Calculated properties

BiTeCl (P6₃mc) by r2SCAN+rVV10 → calculated smallest direct band-gap energy E_g,dir 1.53 eV; vs measured: band gap 0.7 eV (polar hexagonal layered, optical spectroscopy)
Ba2BiTaO6 (C2/m), (111) surface by r2SCAN → specific surface energy 0.6 J m-2
Au3AgIn3Sn2 (C2221) by r2SCAN (remark: doubtful: the result may have an error that comes from the set-up or the analysis) → average distance from the Sn site to its first coordination shell 3.023 Å
Sr2Pd3Al4Si (P-4m2) by r2SCAN → real part of the relative permittivity at 633 nm -11, imaginary part of the dielectric function at 633 nm 19
Cs₂TlAgBr₄ (Cmcm) by r2SCAN+rVV10 → E_above_hull 60 meV atom⁻¹, crystal binding energy relative to isolated atoms 2.95 eV/atom, mass per unit volume 5.05 g/cm³, spin-orbit-corrected formation energy per atom -1.301 eV/atom
Sr₂Au₄Zn₃In (P-4m2) by r2SCAN (remark: metallic, and in good metals electrons carry most of the heat) → B/G 5.05, longitudinal speed of sound 3.09 km s⁻¹, transverse elastic wave velocity v_t 1.22 km s⁻¹, v_m 1.39 km s⁻¹, Debye temperature θ_D 147 K, minimum phonon thermal conductivity 0.39 W/m-K
V₃GaC (Cmcm) by r2SCAN → Eliashberg coupling constant λ 0.51, relative contribution of the three lowest phonon branches to λ 26 %, T_c 1.8 K, superconducting Tc from anisotropic theory 2.3 K, McMillan superconducting critical temperature 2.1 K, superconducting transition temperature from the Allen–Dynes formula 2.2 K
LaMg₃Co₈ (R3m) by r2SCAN → orbital-resolved DOS at E_F for La 5d (eV⁻¹ per La atom) 0.43, orbital-resolved DOS at E_F for La 4f (eV⁻¹ per La atom) 0.11, orbital-resolved DOS at E_F for Co 3d (eV⁻¹ per Co atom) 0.93
C₂H₆Cd (P2₁/c), at 2 GPa by r2SCAN+D3(BJ) (remark: without LO-TO splitting) → highest optical phonon frequency at Γ 3165 cm⁻¹
LiAgCl₂ (I-42d) by HSE06+BSE → E_b (lowest direct exciton) 0.981 eV, energy of the first bright exciton 3.140 eV, 589 nm refractive index with excitonic contributions included 1.833
Tl4Y3PaTe8 (R-3m) by r2SCAN+rVV10 → calculated electronic band gap 0.0 eV
K3B6O10Cl (R3m), at 600 K by r2SCAN → κ_L along a 1.4 W/m-K, κ_lat (b axis) 1.4 W/m-K, lattice thermal conductivity κ_l in the c direction 1.2 W/m-K
LaCo2Ga3 (Cmcm) by r2SCAN → main component V_zz of the EFG tensor at La -13.0 ×10²¹ V/m², La quadrupolar asymmetry parameter η_Q 0.01, modulus of the lanthanum nuclear quadrupole coupling e²Qq/h 64.6 MHz, highest ν_NQR(La) 13.8 MHz, main component V_zz of the EFG tensor at Co 2.23 ×10²¹ V/m², Co quadrupolar asymmetry parameter η_Q 0.14
hexagonal BN(0001)/half-Heusler ThNiSn(110) by r2SCAN+rVV10 with HSE06 band edges → valence band discontinuity ΔE_v (positive if higher in BN) -3.78 eV, conduction band discontinuity ΔE_c (positive if higher in BN) 1.50 eV
SrAt₃ (P2₁/m) by r2SCAN+rVV10 → N(E_F) 0.11 per eV per atom
D022 TiAl₃ by r2SCAN → imaginary dielectric function ε_2 (interband only) at 0.5 eV 20, imaginary dielectric function ε_2 (interband only) at 0.75 eV 22, imaginary dielectric function ε_2 (interband only) at 1 eV 13, imaginary dielectric function ε_2 (interband only) at 1.25 eV 13, imaginary dielectric function ε_2 (interband only) at 1.5 eV 19, imaginary dielectric function ε_2 (interband only) at 2 eV 22
C₃H₇NO₅ (P2₁/c) by HSE06 → calculated electronic band gap 6.6 eV
HfTi5Ru4 (P4/mmm) by r2SCAN → orbital-resolved DOS at E_F for Hf 5d (eV⁻¹ per Hf atom) 0.72, orbital-resolved DOS at E_F for Ti 3d (eV⁻¹ per Ti atom) 0.50, orbital-resolved DOS at E_F for Ru 4d (eV⁻¹ per Ru atom) 0.13
AgCoO₂ (P6₃/mmc) by r2SCAN → volume 11 Å3/atom
FeCrV4O12 (C2) by r2SCAN+U → G-modulus 40.3 GPa, tensile modulus 102 GPa, negative ratio of transverse to axial strain 0.26, mass per unit volume 3.55 g/cm³, bulk modulus of elasticity 67.6 GPa, A_U 0.55
double perovskite Ba2YSbO6 (Fm-3m) by an estimate of Ce³⁺'s light (PBEsol ΔSCF and a learned potential's force constants) → predicted Stokes shift ΔS of the Ce³⁺ activator 0.14 eV, predicted full width at half maximum of each of the two Ce³⁺ emission sub-bands at 300 K 173 meV
Rb3NaCo2Br8 (P-3m1) by r2SCAN+U+rVV10 → electron density-of-states effective mass 8.5 m0, conduction band effective density of states N_c at 300 K 6.3e+20 per cm³, ΔE to next CB (same spin) 0.05 eV, valence-band hole effective mass 13 m0, hole DOS effective mass 10 m0, 300 K effective density of valence-band states N_V 8.3e+20 per cm³
Co₂BiAsS₂ (P2₁), on the lattice of Ir2BiAsS2 by r2SCAN (remark: doubtful) → electron band mass 1.95 m0
Ga₂(SeO₄)₃ (R-3) by r2SCAN → √⟨u_c²⟩ of Ga at 298 K 0.081 Å, rms displacement of Ga perpendicular to c at 298 K 0.079 Å, √⟨u_c²⟩ of Se at 298 K 0.081 Å, rms displacement of Se perpendicular to c at 298 K 0.074 Å, √⟨u_c²⟩ of O at 298 K 0.119 Å, rms displacement of O perpendicular to c at 298 K 0.110 Å
Y3Pt12Sb (P4/mmm) by r2SCAN → E_form -0.8 eV/atom
MnFe2SnC (C2/m) by r2SCAN → N(E_F) 0.29 per eV per atom
CdGeP₂ chalcopyrite by r2SCAN (remark: of the electrons alone, at long wavelengths) → refractive index (RI) 3.29, birefringence 0.0247; vs measured: refractive index 3.15 (chalcopyrite, at 10600 nm), size of the birefringence 0.0551 (at 850 nm, optically positive, prism)
Ruddlesden–Popper Ba₃Sn₂O₇, Baᵢ center by r2SCAN with HSE06 band edges (remark: further charges may be stable) → double donor level (+/2+) above E_v 3.47 eV, double donor level (+/2+) below E_c 0.07 eV, donor level (0/+) above E_v 3.52 eV, donor level (0/+) below E_c 0.02 eV
Ag₂FeGeSe₄ (Pmn2₁), (010) slab, Ag₂Se₂-terminated, with FeGeSe beneath by r2SCAN → specific surface energy 0.2 J m-2
SrSn₂Cl₆·5H₂O (C2/c), O_Cl center, site 8f at 0.14 0.17 0.96, in equilibrium with the phases into which the crystal would decompose by r2SCAN+rVV10 with HSE06 band edges → E_f(q = +1, E_F = E_VBM) 0.34 eV, E_f(q = 0, E_F = E_VBM) 2.04 eV, E_f(q = -1, E_F = E_VBM) 3.28 eV
half-Heusler TiPdSn by r2SCAN (remark: signs depend on the cell's orientation) → linear electrooptic coefficient r41 (electronic only) -0.25 pm/V
InScSeTe2 (R-3m) by r2SCAN+rVV10 → mass per unit volume 5.670 g/cm³, average nearest-neighbour interatomic distance 2.840 Å, cell length a 4.086 Å, c lattice constant 60.04 Å, mean bond length between the In site and its 6 nearest neighbours 2.913 Å